Simulation summary

GGA-PBE run on trigonal Al2 Li13 Si3 [P-3m1] finished: crystallographic density D_x = 1.39 g/cm3, signed distance to the hull of all other phases (positive above) = 8 meV per atom, crystal binding energy relative to isolated atoms = 2.53 eV/atom, DOS at E_F = 0.20 per eV per atom
GGA-PBEsol run on fluorite-type PtAl2, at 4.5 GPa finished: volume per atom = 16.6 A^3/atom; vs measured: PtAl2 (Fm-3m) at ambient pressure: volume = 17.20 Å³/atom (diffraction)
r²SCAN+rVV10 run on monoclinic Ba2 I1 P7 [P2_1/m] finished: four-phonon (4ph) share of scattering among the phonons responsible for heat transport at 300 K from the Peierls–Boltzmann equation in r2SCAN = 10 %, r2SCAN Boltzmann-transport lattice thermal conductivity κ_l along the best-conducting direction at 300 K = 1.45 W m-1 K-1
r²SCAN run on monoclinic Mg1 Ni2 O4 [P2/m] finished: ΔE_f = -1.63 eV/atom